- Eu2SiSe4 (space group P2_1/m): HSE06 calculated Eg 1.84 eV
- SrCaSi (space group Pnma): HSE06 calculated Eg 0.85 eV
- Ga7P4As3 (space group R3m): LDA calculated Eg 0.91 eV
- wolframite InTaO4 (space group P2/c), +1% biaxial strain in the (001) plane, other dimensions held: HSE06 calculated Eg 5.21 eV
- thiocarbamide (space group P-42_1m): LDA calculated Eg 3.54 eV
- ZnAl3AsSe4 (space group P1): PBEsol calculated Eg 2.15 eV
- Mg2LaTaO6 (space group C2/m): HSE06 calculated Eg 4.60 eV
- RbCa2NpO6 (space group R3): r2SCAN calculated Eg 1.61 eV
- Fr2RbF3 (space group Immm): HSE06 calculated Eg 6.47 eV
- ordered W0.25Mo0.75Te0.5Se1.5 (space group P-6m2): HSE06 calculated Eg 0.89 eV
- BaZrAs2 (space group R-3m): HSE06 calculated Eg 0.00 eV
- BaLa2Ag (space group P4mm): LDA (VWN) calculated Eg 0.00 eV
- RuPtCuAl (space group Pmmm): OFR2 calculated Eg 0.00 eV
- HfFeB4 (space group Cmmm): r2SCAN calculated Eg 0.00 eV
- Cu5Ge2 (space group R-3m): r2SCAN calculated Eg 0.00 eV
- ordered Ga0.8Al0.2As0.6Sb0.4 (space group R3m), (10-10)-plane biaxial strain: -1.2%: LDA calculated Eg 0.00 eV
- Ca2OSe (space group Pmmm): HSEsol calculated Eg 2.81 eV
- ScHf3Pt12 (space group P4/mmm): r2SCAN calculated Eg 0.00 eV
- Ti2V(PO4)3 (space group R-3c): r2SCAN+U calculated Eg 0.22 eV
- TlCu2AsS4 (space group Ama2): HSE06 calculated Eg 2.05 eV
- ordered Mg0.5Cd0.25Zn0.25Te (space group I-42m), (001)-plane biaxial strain: -1%: HSE06 calculated Eg 2.42 eV
- CdZnSeTe (space group P3m1), -4.5% biaxial strain in the (0001) plane, other dimensions held: HSE06 calculated Eg 1.06 eV
- Hf2SnSSe5 (space group P3m1), (0001)-plane biaxial strain: -1%: r2SCAN0 calculated Eg 1.88 eV
- A15 Nb3Au, (110)-plane biaxial strain: +1%: HISS calculated Eg 0.00 eV; vs measured: unstrained Nb3Au (Pm-3n): band gap 0 eV (a metal, no gap)
- ordered YGa0.5Al0.5N2 (space group C2/m), +1% axial strain along [010] at fixed cross-section: r2SCAN calculated Eg 1.57 eV
- AlGe2Sb (space group I-42d), (001)-plane biaxial strain: -0.8%: HSE06 calculated Eg 0.77 eV
- 3R-copper scandium oxide: HSE06 calculated Eg 3.63 eV; vs measured: optical gap 3.88 eV (3-layer polytype, powder, UV-vis absorption spectra)
- HoIrSi (space group Pnma): r2SCAN (remark: 4f levels left out) calculated Eg 0.00 eV
- ordered MgSi0.5Ge0.5O3 (space group P1), [001] axis strained uniaxially by -1.5%: GLLB-SC calculated Eg 2.75 eV
- Sr2Bi2O2Te3 (space group C2/m): HSE06 calculated Eg 1.24 eV
- KYMgS3 (space group P2_1/m): HSE06 calculated Eg 3.75 eV
- Pb2Sn2HgS5 (space group Cm), +0.75% biaxial strain in the (010) plane: TASK calculated Eg 1.32 eV